How well do first-principles methods describe Bi2O2Se (I4/mmm)?

Entropy at 300 K. Calculations give 170.2 J/(K mol Bi2O2Se) with DFT (PBEsol). In the lab it is 180 J/(mol K) (standard entropy, at 298 K, from decomposition pressures) and 179.9 J/(mol K) (standard entropy, 298 K, temperature dependence of measured decomposition pressure).

Formation energy. Calculations give -1.054 eV/atom with DFT (PBEsol), -1.098 eV/atom with r2SCAN+D4, -1.171 eV/atom with DFT-LDA, -1.082 eV/atom with optB86b-vdW, -0.94 eV/atom with r2SCAN+rVV10, corrected for spin-orbit coupling, -0.901 eV/atom with hybrid DFT (HSE06), -1.064 eV/atom with PBE+D4, -1.048 eV/atom with DFT (r2SCAN), -1.066 eV/atom with rev-vdW-DF2, -0.83 eV/atom with revPBE, -0.917 eV/atom with PBE0, -0.973 eV/atom with BEEF-vdW, -1.071 eV/atom with RPA@r2SCAN and -0.952 eV/atom with DFT (PBE). In the lab it is -438 kJ/mol, or -0.907 eV per atom (formation enthalpy, at 298 K, from decomposition pressures) and -437.7 kJ/mol, or -0.9072 eV/atom (formation enthalpy, 298 K, temperature dependence of measured decomposition pressure).

Thermal expansion at 300 K. Calculations give 16.54 10⁻⁶/K with DFT (PBEsol). Measurements give 28.2 10⁻⁶/K (along c, 298 to 398 K, X-ray diffraction).